DFT results

formula & symmetry & system & functional & remark & result & measured \\
\hline
vanadium dioxide(M1) & P2$_{1}$/c, no. 14 & oxygen diffusion via vacancies, ion charge: -2, path: the easiest & r²SCAN+U on a learned potential's paths & - & migration energy 0.60 eV & - \\
BaMgAs2 & Fmm2 & electrons & r²SCAN + SOC & The undoped crystal's own electrons and holes change the coefficient by 10 μV/K or more up to 10¹⁹ per cm³ at 300 K, up to 10¹⁹ at 600 K and up to 10²⁰ at 900 K, and the second set's often at heavier doping and lower temperature too. Those values hang on the gap, and on giving electrons and holes the same relaxation time. r2SCAN usually makes a gap too narrow. HSE06 gives these bands a gap of 0.12 eV & maximum PF/τ at 900 K with a Seebeck coefficient of at least 100 μV/K in magnitude 38 ×10¹⁰ W/(m K² s) & - \\
anti-Ruddlesden–Popper Ca4As2O & I4/mmm & (001) surface, ending in Ca over As & r2SCAN & - & γ$_{surf}$ 0.64 J m-2 & - \\
La6SbP2Se3 & C2/m & - & r²SCAN+rVV10 & - & density of states at the Fermi level with spin-orbit coupling 0.39 per eV per atom & - \\
S8O & Pca21 & - & r²SCAN+rVV10 & - & mean atomic volume 23.2 Å3/atom & volume = 23.66 Å³/atom (diffraction) \\
Sr4Pd8BiSb3 & Fmm2 & - & BEEF-vdW & doubtful: it includes the strain energy of another functional's geometry & formation energy -0.70 eV per atom & - \\
Sc$_{3}$Co$_{2}$In & P4/mmm, no. 123 & - & r2SCAN & - & mean ε2 over 800–2500 nm (interband only, no Drude term) 20 & - \\
Al$_{2}$Ge$_{2}$O$_{7}$ & P2$_{1}$/c, no. 14 & p-type carriers & HSE06 + SOC & - & Seebeck coefficient (1e+18 cm⁻³ doping, 600 K) 821 uV/K; Seebeck coefficient (1e+19 cm⁻³ doping, 600 K) 623 uV/K; Seebeck coefficient (1e+20 cm⁻³ doping, 600 K) 425 uV/K; Seebeck coefficient (1e+21 cm⁻³ doping, 600 K) 229 uV/K & - \\